Simulation summary

With r2SCAN, we obtain for monoclinic Ca2Cu2HfS5 (C2/m) a calculated least direct gap of 0.61 eV and a calculated band gap with spin-orbit coupling of 0.38 eV.
Calculations on tetragonal CaSnN2 (I-42d) with HSE06 yield a calculated least direct gap of 2.31 eV, a calculated band gap with spin-orbit coupling of 2.32 eV and a calculated least direct gap with spin-orbit coupling of 2.32 eV. In experiments on CaSnN2 (R-3m), the band gap is 2.3 eV (UV-vis diffuse reflectance).
With HSE06, we obtain for K2MgHfTe4 (P2/m) a calculated least direct gap of 1.03 eV, a calculated band gap with spin-orbit coupling of 0.74 eV and a calculated least direct gap with spin-orbit coupling of 0.74 eV.
Calculations on hexagonal vanadium diselenide (P-6m2) with HSE06 yield a calculated least direct gap of 0.83 eV.
Calculations on monoclinic AcFe2RhO6(O2) (P2/m) with HSE06 yield a calculated least direct gap of 1.29 eV.
With HSE06, we obtain for monoclinic Na2MgSiO4 (Pc) a calculated least direct gap of 5.75 eV.
With HSE06, we obtain for monoclinic Cu2Al2Te3S (C2) a calculated least direct gap of 2.05 eV and a calculated band gap with spin-orbit coupling of 1.92 eV.
Calculations on SrLaCuSe3 (P21/m) with HSE06 yield a calculated least direct gap of 1.46 eV and a calculated band gap with spin-orbit coupling of 1.45 eV.
With HSE06, we obtain for monoclinic C4H12CuN2O6 (C2/c) a calculated least direct gap of 4.24 eV.
Calculations on triclinic Cu2Fe3Ti(PO4)6 (P1) with HSE06 yield a calculated least direct gap of 0.37 eV.
Calculations on monoclinic Ca2AlGeAs (P2_1/m) with HSE06 yield a calculated least direct gap of 0.32 eV, a calculated band gap with spin-orbit coupling of 0.30 eV and a calculated least direct gap with spin-orbit coupling of 0.30 eV.
With HSE06, we obtain for double perovskite Sr2YReO6 a calculated least direct gap of 1.43 eV.
With HSE06, we obtain for PtSi3As2 (P1) a calculated least direct gap of 1.25 eV, a calculated band gap with spin-orbit coupling of 0.76 eV and a calculated least direct gap with spin-orbit coupling of 1.25 eV.
Calculations on tetragonal silver tungsten sulfide (I-42m) with HSE06 yield a calculated least direct gap of 2.49 eV, a calculated band gap with spin-orbit coupling of 2.07 eV and a calculated least direct gap with spin-orbit coupling of 2.42 eV.
With HSE06, we obtain for monoclinic C16H13N3O (Pc) a calculated least direct gap of 3.46 eV and a calculated band gap with spin-orbit coupling of 3.41 eV.
With HSE06, we obtain for monoclinic C9H9N5O3 (Cc) a calculated least direct gap of 3.62 eV and a calculated band gap with spin-orbit coupling of 3.61 eV.